{"formula": "TlAsSe2", "sg": "R-3m", "xc": "r2SCAN+rVV10", "calculated density [g/cm^3]": 7.18, "energy above the convex hull of competing phases [meV per atom]": 42, "cohesive energy (E_coh) [eV atom⁻¹]": 2.95}
{"formula": "Mg2Zn4S3Te3", "sg": "P3m1", "xc": "HSE06@PBE", "calculated largest energy gap near the Fermi level [eV]": 1.492, "calculated energy separation between the highest filled and lowest empty states [eV]": 1.492}
{"formula": "C15 Al2Sc", "xc": "DFT-PBE", "calculated E_g [eV]": 0.00, "experiment": "band gap 0 eV (C15 (Cu2Mg type), a metal, no gap)"}
{"formula": "NaBiSe2", "sg": "R-3m", "xc": "G₀W₀@r2SCAN (with r2SCAN's spin-orbit coupling added)", "calculated lowest direct G₀W₀ quasiparticle gap including SOC [eV]": 1.40, "calculated offset of the smallest direct gap above the band gap in G0W0 with SOC [eV]": 0.11}
{"formula": "AlTe6I3", "sg": "R-3c", "xc": "r2SCAN+D4", "electron DOS mass [m_0]": 1.22, "minimum CB to CB+1 separation ΔE_min around the CBM [eV]": 0.12, "electron effective mass in the lightest direction [m_0]": 0.38, "m*_e along the heaviest axis [m_0]": 0.80, "energy of the next band above the CBM at the same k-point, relative to the CBM [eV]": 0.24, "hole density-of-states effective mass [m_0]": 2.02}
{"formula": "LaCoAlCmO6", "sg": "P21", "xc": "r2SCAN+U", "V/N [Å³/atom]": 10.8}
{"formula": "manganese oxide (Mn3O4)", "sg": "I41/amd", "case": "start: HSE06", "xc": "G₀W₀@HSE06", "G0W0 quasiparticle band gap with an HSE06 starting point [eV]": 3.37, "minimum spin-conserving direct band gap (HSE06+G0W0) [eV]": 3.39, "splitting between majority- and minority-spin conduction band edges in HSE06-based G0W0 [eV]": 0.00, "valence band edge spin splitting (HSE06+G0W0) [eV]": 0.00}
{"formula": "inverse perovskite InTi3C", "xc": "DFT-PBEsol", "K_0 [GPa]": 160}
{"formula": "sodium thorium titanium oxide (Na2ThTi3O9)", "sg": "Pnma", "xc": "r2SCAN, of the electrons alone, at long wavelengths", "n": 2.284, "linear birefringence": 0.112}
{"formula": "iron chromium rhenium oxide (FeCrReO6)", "sg": "P-421m", "xc": "r2SCAN+rVV10", "V/N [Å³/atom]": 10.2}
{"formula": "potassium silver chromium oxide (KAgCrO4)", "sg": "P-3m1", "xc": "r2SCAN+U", "calculated density [g/cm^3]": 4.20, "energy above the convex hull of competing phases [meV per atom]": 57}
{"formula": "delta-AlO2H", "sg": "Pmn21", "xc": "at 1064 nm, r2SCAN carried to HSE06's gap by Miller's rule", "maximum SHG coefficient d for parallel pump and harmonic polarizations at 1064 nm [pm/V]": 0.71, "orientationally averaged second-order non-linear coefficient d for a 1064 nm pump [pm/V]": 0.41, "NLO FOM d²/n³ (phase-matched, 1064 nm) [pm²/V²]": 0.033, "effective nonlinear optical coefficient at 1064 nm maximized over phase-matching directions [pm/V]": 0.41}
{"formula": "Ga2TeSe", "sg": "R3m", "case": "-2.25% biaxial strain in the (0001) plane, other dimensions held", "xc": "MACE-MPA-0+D3(BJ) (machine-learned potential)", "softest optical mode frequency at q = 0 (negative if unstable) [1/cm]": 52.91}
{"formula": "anti-Ruddlesden–Popper Ca4As2O", "sg": "I4/mmm", "xc": "DD-r2SCANH with spin-orbit coupling", "calculated E_g [eV]": 2.21}
{"formula": "MgFeC2O6", "sg": "R-3", "xc": "r2SCAN+U", "formation energy [eV atom⁻¹]": -1.96}
{"formula": "NiAs-type ZrTe", "xc": "DFT-PBE", "V/N [Å³/atom]": 24.0, "experiment": "volume 22.49 Å³/atom (diffraction)"}